| formula | space group | lab value | functional | average volume per atom [Å^3/atom] |
|---|---|---|---|---|
| Ba2HgSbP | P21/m | - | r2SCAN+rVV10 | 35 |
| Na₂ZrPoO₆ | R-3 | - | DFT-r2SCAN | 13 |
| layered perovskite Li₂La₂Ti₃O₁₀ | - | - | DFT-r2SCAN | 12 |
| Na3Ca2PuO6 | C2/m | - | r2SCAN+U | 14 |
| RbPaV₂O₇ | P4/mmm | - | DFT-r2SCAN | 13 |
| Fe3NiRh6 | P21/m | - | DFT-r2SCAN | 13 |
| TaRhCoZn | F-43m | - | WC | 14 |
| CaSc₂MgZn₄ | R-3m | - | DFT-r2SCAN | 19 |
| cesium tetrabromopalladate(II) | I4/mmm | - | DFT-HSE06 | 44 |
| LiCa₂InO₄ | P2/m | - | DFT-r2SCAN | 12 |
| YCu₂O₄ | I4₁/a | - | DFT-r2SCAN | 11 |
| HfGa₂ | Cmcm | HfGa2 (I41/amd): volume = 17.36 Å³/atom (diffraction) | DFT-PBEsol | 17 |